Simulation summary

At the PET-OMat-S (machine-learned potential) level, half-Heusler NiTiSi shows a longitudinal sound velocity vl (polycrystalline) of 7.097 km s⁻¹, an isotropic aggregate VS of 4.186 km s⁻¹ and a θD^el of 566.8 K.
According to DFT-r2SCAN, Hf2Ge (I4/mcm) (under biaxial strain of +1.5% in the (001) plane, other dimensions fixed) has a density of states N(E) averaged over approximately EF ± 0.2 eV of 0.362 states/eV per atom, an E(ε) − E(0) of 9.149 meV per atom and an avg. in-plane stress (+ = tension) of 4.812 GPa.
According to r2SCAN+D4, GeTe3I2 (P-3m1) has a calculated Eg of 0.89 eV.
According to DFT-r2SCAN, K2Ni3S4 (Fddd) has a D_calc of 3.39 g cm⁻³, an energy above the convex hull of competing phases of -62 meV per atom and a cohesive energy Ec of 3.92 eV/atom.
According to DFT-PBEsol, A15-type V3Ge has a cell volume per atom of 13.0 Å^3/atom. Experiment gives it a volume of 13.61 Å³/atom (diffraction).
At the DFT-PBEsol level, dicalcium nitride hydride (R-3m) (in the Sr2NH lattice) shows a calculated Eg^dir of 2.243 eV.
According to optB86b-vdW, mercuric bromoiodide (Cmc2_1) has a cell volume per atom of 35.8 Å^3/atom.
At the DFT-r2SCAN level, Mo3Mn2O8 (P6_3mc) (remark: the magnetic order is undecided) shows a maximum on-site magnetic moment of 4.07 Bohr magnetons, a magnetisation μ0M of 0.00 T and an energy of the lowest non-ferromagnetic order relative to the ferromagnetic state of -20 meV per magnetic atom. Experiment gives it an ordered moment of 4.2 μB (for Mn, 2 K, neutron powder diffraction).
At the MACE-MPA-0 (machine-learned potential) level, AlInO3 (R3m) shows a ΔEf of -2.41 eV/atom.
According to AM05, Sc2PC2 (I4/mmm) (on the lattice of Sc2BC2) has a density of states N(E) averaged over approximately EF ± 0.2 eV of 0.304 states/eV per atom.
According to DFT-PBEsol, NaAlSi (F-43m) has a D_calc of 2.129 g cm⁻³, an average nearest-neighbor distance ⟨dNN⟩ of 2.704 angstrom, a unit-cell parameter a of 6.245 angstrom and a mean bond length between the Na site and its 4 nearest neighbours of 2.704 angstrom.
At the LAK level, TiVSi2 (Cmmm) shows a density of states N(E) averaged over approximately EF ± 0.2 eV of 0.568 states/eV per atom.
According to DFT-r2SCAN, Nb3Ti2Ba2O9 (P4/mmm) has a cell volume per atom of 13.0 Å^3/atom.
According to r2SCAN+rVV10, Zr3Te (I-4) has a cell volume per atom of 22.8 Å^3/atom.
According to r2SCAN+U, ZrCeBa2O6 (C2/m) has a total magnetic moment per atom of 0.00 μB per atom.
At the DFT-r2SCAN level, barium squarate (C2/m) (remark: without LO-TO splitting) shows an ω_max(Γ) of 1818 cm^-1.
According to r2SCAN+U+rVV10, LiMnVI6 (P312) has a D_calc of 4.95 g cm⁻³ and an energy above the convex hull of competing phases of 42 meV per atom.
At the DFT-r2SCAN level, LiEuZn3O5 (R3m) shows a cell volume per atom of 12.5 Å^3/atom.
According to r2SCAN+rVV10, CsEuF3 (Pm-3m) has a calculated Eg of 0.00 eV.
According to DFT-r2SCAN, sodium dititanate (C2/m) has a D_calc of 3.03 g cm⁻³, an energy above the convex hull of competing phases of 56 meV per atom and a cohesive energy Ec of 5.72 eV/atom. In experiments on Na2Ti2O5 (orthorhombic), the density is 3.42 g/cm³.
At the DFT-r2SCAN level, calcium titanium trioxide (Imma) (in the SrTiO3 lattice) shows an average nearest-neighbor distance ⟨dNN⟩ of 2.073 angstrom and a mean bond length between the Ca site and its 12 nearest neighbours of 2.779 angstrom.
At the r2SCAN with independent particles and HSE06's gap, at long wavelengths level, MgAgF5 (C2/c) shows a static birefringence Δn (IPA) of 0.396 and an index of refraction n(λ → ∞) at the independent-particle level of 1.72.
At the DFT-PBEsol level, CoAc5Se4 (R-3m) shows a D_calc of 8.42 g cm⁻³ and a density of states at the Fermi level of 0.45 per eV per atom.
According to DFT-r2SCAN, rock-salt HfC (Fm-3m) (+3% uniaxial strain along [001]) (remark: without LO-TO splitting) has an ω_max(Γ) of 432 cm^-1.